First-principles data

r²SCAN+SOC gives Lu3TiSn2N2 (P3m1) a formation energy from the elements of -1.24 eV/atom.

r²SCAN+rVV10 gives trigonal LaYC (P3m1) a net moment μ_net of the free-standing layer of 0.58 μB per formula unit, an out-of-plane distance between a layer's outermost nuclei of 2.80 Å, a relaxation strain of the exfoliated layer of -0.8 %, a bulk layer spacing d of 6.61 Å and a shortest interlayer contact of 4.35 Å.

strained cells' stresses (r²SCAN+rVV10) predicts that monoclinic CuTeSeBr (P2₁/c) (temperature: 600, bands: hse06, carriers: holes, doping: 19) has an input longitudinal modulus for the AMSET calculation of 37 GPa.

r²SCAN+U predicts that triclinic Cu₃NiF₆ (P-1) (remark: may be too low, without LO-TO splitting) has a maximum phonon frequency of 514 cm-1.

MS-B86bl predicts that Au substituting for Fe in L12 FePd3 (Pm-3m) (1 in 8) has an electronic DOS in a window of about ±0.4 eV centered on the Fermi energy of 0.787 states/eV per atom, a spin polarization around the Fermi energy of -34.73 %, a net spin magnetization integrated over the cell of 31.05 μB and a max. atomic spin moment m_s of 3.428 μB.

r²SCAN predicts that monoclinic Tb₆As₅ (C2/m) has an unscreened plasma frequency ω_p from the r²SCAN functional of 2.49 eV, an electrical resistivity of a square nanowire 8 nm wide at 300 K (r2SCAN) of 65.1 μΩ·cm, an electrical resistivity due to phonon scattering at 77 K, calculated with Ziman's formula and the r2SCAN functional of 4.51 μΩ·cm, a Drude relaxation time at 300 K (r2SCAN) of 28.4 fs, a phonon-limited temperature coefficient of resistivity α (r2SCAN, 300 K) of 0.358 % per K and a maximum-to-minimum directional resistivity ratio of 1.21.

PBEsol gives Y2AuMg (Fm-3m) a calculated band gap E_g of 0.00 eV.

r²SCAN gives hexagonal ZrNbRh₆ (P6₃/mmc) a mean atomic volume of 14.8 Å3/atom.

r²SCAN+rVV10 gives Cd3Zn2TeSe4 (Imm2) (at 300 K) a phonon thermal conductivity of 2.9 W m⁻¹ K⁻¹, a lattice contribution to thermal conductivity in the isotopically pure limit of 3.0 W m⁻¹ K⁻¹, a phonon thermal conductivity κ_ph in grains of size 100 nm of 1.7 W m⁻¹ K⁻¹, a lattice thermal diffusivity (D_lat) of 2.0 mm²/s, an isochoric volumetric heat capacity of 1.48 MJ/(m³ K) and an anharmonic linewidth/frequency (heat-capacity-weighted, %) of 2.3.

r²SCAN gives monoclinic Ca₅Ni₄ (C2/m) a mean atoms-in-molecules (AIM) basin volume for Ca of 16.2 Å3 and a mean atoms-in-molecules (AIM) basin volume for Ni of 31.3 Å3.

PBEsol gives LaYGa2 (Amm2) (remark: without LO-TO splitting) a top zone-centre optical mode of 202 cm-1.

HSE06 predicts that the (100) facet of orthorhombic Sr₂CuF₆ (Cmce) (terminated by a half-occupied layer of Cu, with 2 F beneath, from the bulk band edges) has an E_vac − E_VBM of 9.43 eV.

When Ca2CuO3 (Immm) is measured, the ordered moment is 0.1 μB (for Cu, approximate value). BLYP gives Ca2CuO3 (Immm) a spin moment at the Cu site of 0.27 μB.

r²SCAN predicts that triclinic AgRuO₄ (P-1) has an electron m* at 10° relative to [1−11] of 1.8 m0, an electron m* at 12° relative to [11−1] of 3.5 m0 and an electron m* at 10° relative to [011] of 9.8 m0.

PBEsol+DMFT predicts that rhombohedral CoSnCl₆ (R-3) has a largest lasting magnetic moment of any d shell in the paramagnetic regime of 2.823 μB and an instantaneous d-shell moment (maximum over sites) of 2.860 μB.

Experimentally, VCl2 (P-3m1) has a = 3.6 Å. PBE+D3 gives CdI2-type VCl₂ a lattice constant a of 3.460 Å and a unit-cell parameter c of 5.864 Å.